DFT results

Calculations on AcTi4S8 (space group R-3m) with r2SCAN yield an energy above hull of 17 meV/atom, a cohesive energy of 5.29 eV/atom, a states at Fermi level of 0.53 per eV per atom, an unenhanced Sommerfeld coefficient of 16.4 mJ/(mol K²), a density of 3.82 g/cm³ and a formation energy with spin-orbit coupling of -1.762 eV/atom.
With r2SCAN, we obtain for 8H-zinc sulphide (ZnS) (space group P63mc) a volume at 300 K of 19.75 Å³/atom, a density at 300 K of 4.10 g/cm³, a static bulk modulus of 78 GPa, a bulk modulus at 0 K of 77 GPa, a bulk modulus at 300 K of 76 GPa and a heat capacity at constant pressure at 300 K of 45.4 J/(mol K). When it is measured, the volume is 19.71 Å³/atom (8-layer polytype, diffraction). When ZnS (sphalerite, F-43m) is measured, the heat capacity is 11 cal/(mol K) (298 K). When ZnS (wurtzite 2H, P63mc) is measured, the density is 4.089 g/cm³ (X-ray density). When ZnS (zincblende, F-43m) is measured, the bulk modulus is 75 GPa.
Calculations on Ti3Ni3PdAs4 (space group Pm) with r2SCAN yield an energy above hull of 12 meV/atom, a cohesive energy of 4.71 eV/atom, a states at Fermi level of 0.21 per eV per atom, an unenhanced Sommerfeld coefficient of 5.5 mJ/(mol K²) and a density of 7.31 g/cm³.
Calculations on Lu5NiPb3 (space group P63/mcm) with r2SCAN yield an energy above hull of 12 meV/atom, a cohesive energy of 4.42 eV/atom, a states at Fermi level of 0.65 per eV per atom, an unenhanced Sommerfeld coefficient of 13.86 mJ/(mol K²), a density of 11.48 g/cm³ and a formation energy with spin-orbit coupling of -0.572 eV/atom.
Calculations on Ag2NOF7 (space group P1) (element: O) with a learned potential, harmonic, on a structure that the potential relaxed and DFT didn't yield a ratio of the lowest phonon gap's upper edge to its lower (1 if there is no gap) by a learned potential of 1.37, a zero-point energy by a learned potential of 60.8 meV per atom, a vibrational entropy at 298 K by a learned potential of 300 J/(mol K) and a mean frequency of O's vibrations by a learned potential of 497 cm⁻¹.
Calculations on Mg2ZrPt3 (space group P-3m1) with r2SCAN yield an energy above hull of 36 meV/atom, a cohesive energy of 5.33 eV/atom, a states at Fermi level of 0.47 per eV per atom, an unenhanced Sommerfeld coefficient of 6.60 mJ/(mol K²), a density of 11.92 g/cm³ and a formation energy with spin-orbit coupling of -0.940 eV/atom.
With r2SCAN, we obtain for ordered La2Sn0.5Si0.5 (space group P21/m) an energy above hull of 62 meV/atom, a cohesive energy of 4.57 eV/atom, a states at Fermi level of 0.89 per eV per atom, an unenhanced Sommerfeld coefficient of 6.33 mJ/(mol K²), a density of 6.21 g/cm³ and a formation energy with spin-orbit coupling of -0.634 eV/atom.
With PBEsol+DMFT, we obtain for Ta2Fe3Co(10-10) surface (space group P63/mmc) (film 8.1 angstroms in thickness) an electronic heat capacity coefficient γ of 76.92 mJ/(mol K²).